We ran r2SCAN on ordered CuIn0.5Ga0.5S2 [I-4] (600 K) and found that its lattice thermal conductivity within one 100 nm grain (a) is 2.0 W/(m K), its lattice thermal conductivity within one 100 nm grain (b) is 2.0 W/(m K) and its lattice thermal conductivity within one 100 nm grain (c) is 1.9 W/(m K).
We ran r2SCAN on TaWB3 [Cmcm] and found that its bulk modulus is 334 GPa.
We ran r2SCAN on a neutral Se antisite on the Te site (Se_Te) in ordered Cd0.75Hg0.25Se0.75Te0.25 [P3m1] (32-atom simulation cell, with respect to the elemental phases) and found that its defect formation energy is -0.3 eV.
When CB electrons in BaBi6O4(PO4)4 [P-1] is calculated with r²SCAN + SOC, the Seebeck coefficient at 600 K (doping 1e+18 per cm³) is -734 μV/K, the Seebeck coefficient at 600 K (doping 1e+19 per cm³) is -535 μV/K, the Seebeck coefficient at 600 K (doping 1e+20 per cm³) is -336 μV/K and the Seebeck coefficient at 600 K (doping 1e+21 per cm³) is -134 μV/K.
We ran PET-OMat-S (machine-learned potential) on Hf3SnC [Pm-3m] and found that its longitudinal speed of sound in a polycrystal is 3.893 km/s, its transverse speed of sound in a polycrystal is 1.695 km/s and its elastic Debye temperature is 215.9 K.
We ran r2SCAN on Pt4Ag5 [Cm] and found that its elastic constant (C46) is 13.0 GPa.
When zircon-type HfSiO4(101) on top of tetragonal HfO2(100) is calculated with r²SCAN+rVV10 with HSE06 band edges, the valence offset (film less substrate) is -0.03 eV and the conduction offset (film less substrate) is 0.95 eV.
When Ba2NiPtRu2Ge4 [P-4m2] (m/n superlattice, m = 1, n = 1) is calculated with TM (remark: doubtful: it includes the strain energy of another functional's geometry), the energy of formation is -0.5 eV per atom.
When MgPtPuO6 [P-31c] is calculated with r2SCAN, the quadrupole coupling size (O) is 6.54 MHz and the highest NQR line (O) is 1.81 MHz.
When scandium dioxide [C2/m] is calculated with HSE06+BSE, the binding energy of the lowest direct exciton is 1.062 eV, the energy of the lowest bright exciton is 4.396 eV and the refractive index at 589 nm with excitons is 2.230.
We ran r2SCAN on MgCu2-type ZrFe2 and found that its shear modulus is 84.6 GPa, its Young's modulus is 210 GPa, its Poisson ratio is 0.24, its density is 7.53 g/cm³, its hydrostatic bulk modulus is 134 GPa and its universal anisotropy index is 0.09. As measured, it has a shear modulus of 75.6 GPa (longitudinal and transverse sound velocities), a Young's modulus of 186 GPa (polycrystal, sound velocities), a Poisson's ratio of 0.26 (polycrystal, derived from the sound-velocity E and G of Okada et al.), a density of 7.69 g/cm³ and a bulk modulus of 148.2 GPa.
We ran r2SCAN on WMoNiRu [Pmmm] and found that its states at the Fermi level per eV per atom of its element (W 5d) is 0.51, its states at the Fermi level per eV per atom of its element (Mo 4d) is 0.67, its states at the Fermi level per eV per atom of its element (Ni 3d) is 0.44 and its states at the Fermi level per eV per atom of its element (Ru 4d) is 0.58.
We ran r2SCAN on Y3Ag2Al3(001) [Cmcm] (YAl termination above Y) and found that its work function is 3.3 eV.
When Ta5N6 [P63/mcm] is calculated with r2SCAN, the interband ε2 (0.5 eV) is 22, the interband ε2 (0.75 eV) is 14, the interband ε2 (1 eV) is 11, the interband ε2 (1.25 eV) is 12, the interband ε2 (1.5 eV) is 16 and the interband ε2 (2 eV) is 19.
When Na3RuO4 [C2/m] is calculated with r2SCAN, the elastic constant (C44) is 39.3 GPa, the elastic constant (C55) is 41.9 GPa, the elastic constant (C66) is 56.8 GPa, the elastic constant (C15) is 7.2 GPa, the elastic constant (C25) is -2.4 GPa and the elastic constant (C35) is 3.3 GPa.
When CrSnS3 [P21/m] is calculated with r²SCAN+rVV10, the bulk modulus is 44 GPa.